## ordered K0.5Na0.5O3 (P-1)
r2SCAN meta-GGA results
energy above hull: 19 meV/atom
cohesive energy: 3.03 eV/atom
density: 2.28 g/cm³

## Fe2V5Nb (I4/mmm)
DFT (PBEsol) results
volume: 12.6 Å³/atom

## RbGeI3 (Pna21)
r²SCAN+rVV10 results
volume: 40.6 Å³/atom
measured: RbGeI3 (Pm-3m): volume = 43.07 Å³/atom (diffraction)

## InTaO4(010) on an AlGaN2(010) [wurtzite (10-10)] substrate
r²SCAN+rVV10 with HSE06 band edges results
valence offset (film less substrate): -1.66 eV
conduction offset (film less substrate): -0.69 eV

## Ba2V2Te2O11 (P21/m)
r2SCAN meta-GGA results
magnetic moment: 0.00 μB/atom

## SrBa2TeO6 (R-3), Te-site Sb, under the most favorable growth conditions for the defect
r²SCAN with HSE06 band edges results
formation energy with Fermi level in mid gap: -0.85 eV

## ZnGaInO4 (P2/m), O-site N complexed with a Ga vacancy defect, ordered alloy phase
PBE0 results
remark: the host may rearrange around N_O–v_Ga(+4); N_O–v_Ga(+4) may not be converged; the host may rearrange around N_O–v_Ga(+2)
transition level above valence band (+4/+2): 1.48 eV

## Ga2ZnMgCa4 (R-3m)
r2SCAN meta-GGA results
wavelength (dip in reflectance): 610 nm
reflectance (dip in reflectance): 51 %

## alpha-Al2O3 (R-3c), Si on Al's site next to interstitial H
HSE06 hybrid DFT results
remark: Si_Al–H_i(-2) has rearranged away from the named sites
transition level above valence band (-1/-2): 6.62 eV
transition level below conduction band (-1/-2): 1.48 eV

## RhCsTeO6 (P312)
r2SCAN meta-GGA results
sizes of spin moments (with spin-orbit coupling, Rh): 0.86 μB

## DyHBr2 (P63/mmc)
r²SCAN+D3(BJ) results
volume: 22.0 Å³/atom

## Hg4ZnMgTe6 (Cm)
PET-OMat-S+D3(BJ) (machine-learned potential) results
bulk modulus: 40 GPa